Reported measurements

- C11H7NO2 (P-1, Z = 2, 123 K, diffraction): unit cell volume (measured) 427.5 Å³